epsilon-bismuth oxide, +2% [100] uniaxial strain, lateral dimensions fixed | evGW0@PBEsol | computed band gap 3.2 eV [observed: unstrained Bi2O3 (α, monoclinic, P21/c): band gap 2.85 eV]
monoclinic La₅W₂O₁₂ (space group #12) | r²SCAN+U | computed band gap 1.0 eV
trigonal NaLi₂LaP₂ (space group #164) | DFT-PBEsol | computed band gap 0.7 eV
scheelite hafnium germanate, +2.4% [100] uniaxial strain, lateral dimensions fixed | hybrid DFT (HSE06) | computed band gap 5.9 eV
Cu3PO4 (space group P-43m) | hybrid DFT (HSE06) | computed band gap 1.2 eV
Cs2Cu2CrS4 (space group P42/mcm) | hybrid DFT (HSE06) | computed band gap 1.3 eV
rhombohedral ScTlS₂ (space group #166) | HSE03 | computed band gap 1.2 eV [observed: ScTlS2 (P63/mmc): band gap 1.51 eV (optical)]
triclinic TlHg₃Cd₃SnAs₃Se₁₂ (space group #1) | hybrid DFT (HSE06) | computed band gap 2.3 eV